DFT results

Calculations on monoclinic AlAgSeS (Cc, monoclinic) (evaluated at temperature T = 300 K) with r2SCAN yield a median free path (heat carriers) of 8.1 nm, a median speed (heat carriers) of 1.6 km/s and a median lifetime (heat carriers) of 5.5 ps.
With HSE06, we obtain for trigonal SnGa<sub>2</sub>Rh<sub>2</sub> (P-3m1, trigonal) a volume of 16.8 Å³/atom.
Calculations on cubic Si<sub>3</sub>PH<sub>6</sub> (I2<sub>1</sub>3, cubic) with r2SCAN yield a formation energy of -0.01 eV/atom.
Calculations on orthorhombic LiCs<sub>2</sub>GeBr<sub>5</sub> (Cmc2<sub>1</sub>, orthorhombic) with HSE06 yield a theoretical least direct gap of 3.65 eV and a theoretical band gap with spin-orbit coupling of 3.29 eV.
Calculations on chalcostibite copper antimony disulphide (Pnma, orthorhombic) (-0.5% equibiaxial strain in (001)) with r2SCAN0 yield a theoretical smallest direct gap of 2.499 eV. In experiments on unstrained CuSbS2 (Pnma), the smallest direct gap is 1.45 eV (powder, diffuse reflectance).
With r2SCAN, we obtain for TaV2Ir (P42/mmc) a unscreened plasma energy of free electrons of 3.72 eV, a lowest plasmon of 10.60 eV, a plasmonic quality −ε1/ε2 at 633 nm of 0.12, a sunlight absorbed by an opaque piece of 34 %, a daylight through a 10 nm film of 11 % and a width of hyperbolic range of 0.00 eV.
Calculations on TaN (P-62m) (+0.8% biaxial strain in the (0001) plane) with HSE06 yield a lowest optical phonon at the zone centre (negative if imaginary) of 152.6 cm⁻¹.
With DD-RSH-CAM+SOC, we obtain for monoclinic NaRb<sub>3</sub>I<sub>8</sub> (Cm, monoclinic) a theoretical band gap of 2.22 eV.
Calculations on C12H17NO4 (C2/c) with HSE06 yield a theoretical band gap of 4.87 eV.
Calculations on hole transport in orthorhombic TaInZn<sub>2</sub>N<sub>4</sub> (Pmn2<sub>1</sub>, orthorhombic) with HSE06 with spin–orbit coupling yield a Seebeck coefficient at 300 K (doping 1e+18 per cm³) of 521 μV/K, a Seebeck coefficient at 300 K (doping 1e+19 per cm³) of 325 μV/K, a Seebeck coefficient at 300 K (doping 1e+20 per cm³) of 148 μV/K and a Seebeck coefficient at 300 K (doping 1e+21 per cm³) of 77 μV/K.
Calculations on tetragonal Ir<sub>4</sub>Co (I4/m, tetragonal) with r2SCAN (remark: metallic, and in good metals electrons carry most of the heat) yield a bulk over shear modulus of 1.67, a longitudinal sound speed of 5.44 km/s, a transverse sound speed of 3.14 km/s, a mean sound speed of 3.49 km/s, a Debye temperature of 435 K and a minimum lattice thermal conductivity of 1.1 W/(m K).
With r2SCAN+rVV10, we obtain for Cs2Li2TiSe4 (C222) an elastic constant (C11) of 40.9 GPa, an elastic constant (C12) of 12.3 GPa, an elastic constant (C13) of 7.0 GPa, an elastic constant (C22) of 31.6 GPa, an elastic constant (C23) of 13.1 GPa and an elastic constant (C33) of 43.8 GPa.